Simulation summary

At the HSE level, TlPbVCl6 (P312) shows a computed Eg of 2.44 eV.

At the r²SCAN+U level, MgCo4(P2O7)4 (P1) shows a computed direct band gap of 0.17 eV.

At the HSE level, Au2Zn (Cmcm) shows a computed Eg of 0.00 eV.

According to r²SCAN, BaPd2Si2 (C2/c) has a perceptual lightness L* of 75, a CIE a* of -2, a CIELAB b* of 9 and a metric chroma C*ab of 9.

According to r²SCAN with HSE06 band edges, Dy vacancy in Dy2OS2 (Pnma) (site 4c at 0.16 0.25 0.76) (remark: further charges may be stable; 4f levels left out) has a (+/3+) level relative to the valence band maximum of 0.48 eV, a (+/3+) level's depth below the conduction band minimum of 2.65 eV, a (3-/+) level relative to the valence band maximum of 1.17 eV and a (3-/+) level's depth below the conduction band minimum of 1.96 eV.

Experiment gives GeSe2 (P21/c) a formation enthalpy of -102 kJ/mol, or -0.353 eV per atom (by combustion calorimetry in fluorine). At the HSE06+D3 level, GeSe2 (Fdd2) shows a formation enthalpy of -0.28 eV atom⁻¹.

According to r²SCAN, MnFe3P4 (Pm) has a logarithmic volume derivative of the magnetic moment of 2.99 and a bulk modulus under hydrostatic loading of 155 GPa.

According to r²SCAN+SOC, ordered PtSe0.5S1.5 (C2/m) (remark: The undoped crystal's own electrons and holes change the coefficient by 10 μV/K or more up to 10¹⁹ per cm³ at 900 K, and the second set's often at heavier doping and lower temperature too. Those values, of which some even have their sign reversed, hang on the gap, and on giving electrons and holes the same relaxation time. r2SCAN usually makes a gap too narrow. HSE06 gives these bands a gap of 1.45 eV) has a ratio of electrical conductivity to relaxation time along the highest-conductivity axis at 600 K without doping of 0.0021 ×10¹⁸ per Ω m s, a ratio of electrical conductivity to relaxation time along the highest-conductivity axis at 900 K without doping of 0.085 ×10¹⁸ per Ω m s, an electrical conductivity divided by relaxation time (undoped, second-best conducting axis, 600 K) of 0.0018 ×10¹⁸ per Ω m s, an electrical conductivity divided by relaxation time (undoped, second-best conducting axis, 900 K) of 0.076 ×10¹⁸ per Ω m s, an undoped conductivity-to-relaxation-time ratio in the third most conductive principal direction at 600 K of 0.00078 ×10¹⁸ per Ω m s and an undoped conductivity-to-relaxation-time ratio in the third most conductive principal direction at 900 K of 0.032 ×10¹⁸ per Ω m s.